First-principles data

AuAl (I4/mcm, #140), nickel incorporated on the aluminum sublattice (NiAl), 1 out of 16
functional: r2SCAN
DOS near EF (about ±0.4 eV): 0.302 states/eV per atom

Hf2TaNbCr8 (P-4m2, #115), periodic 1/1 multilayer
functional: PBEsol
DOS near EF (about ±0.4 eV): 0.755 states/eV per atom
shear modulus (VRH average): 85.73 GPa
modulus of elasticity (Hill average): 228.8 GPa
Poisson's ratio from the Hill-averaged bulk and shear moduli: 0.334
isotropic aggregate VP: 5.743 km s⁻¹
transverse elastic wave velocity in the polycrystal: 2.866 km s⁻¹

Zr2Br3Cl3 (P-62m), S substituting for Cl, 1 in 9
functional: rVV10
DOS near EF (about ±0.4 eV): 0.225 states/eV per atom

Ag5Cu4 (P31m, #157)
functional: HSE06
DOS near EF (about ±0.4 eV): 0.212 states/eV per atom

UIr2Si2 (I4/mmm)
functional: AM05+SOC
DOS near EF (about ±0.4 eV): 1.179 states/eV per atom
maximum local spin moment: 1.151 μB
magnitude of the largest atomic orbital magnetic moment: 1.951 μB
measured: UIr2Si2 (CaBe2Ge2 type, P4/nmm): ordered moment 0.1 μB (for U, neutron diffraction)

La2CuAl6Si4 (R-3m, #166)
functional: HSE06
DOS near EF (about ±0.4 eV): 0.227 states/eV per atom

Ti2Pd3Ag (P4mm, #99)
functional: r2SCAN
DOS near EF (about ±0.4 eV): 0.487 states/eV per atom

Co5Ni3Si4 (Pm, #6), neutral nickel vacancy (VNi) (site 2 of 3), simulation box of 24 atoms
functional: PBEsol
DOS near EF (about ±0.4 eV): 0.861 states/eV per atom

full-Heusler Co2FeSi
functional: r2SCAN
DOS near EF (about ±0.4 eV): 0.299 states/eV per atom
spin polarization P close to the Fermi level: -4.56 %
maximum local spin moment: 3.132 μB
measured: ordered moment 2.6 μB (L2_1 full Heusler, for Fe, 300 K, XMCD at L2)

ZrTi2Al5 (I4/mmm, #139), tin incorporated on the aluminum sublattice (SnAl) (next to 8 Al and 4 Zr), 1 out of 25
functional: vdW-DF-C09
DOS near EF (about ±0.4 eV): 0.529 states/eV per atom

FeSi-type PtAl, magnesium incorporated on the aluminum sublattice (MgAl), 1 out of 16
functional: HSE06
DOS near EF (about ±0.4 eV): 0.238 states/eV per atom

Au3GaTe2Se2 (Fmm2), 1 + 1 superlattice
functional: HSE06
DOS near EF (about ±0.4 eV): 0.400 states/eV per atom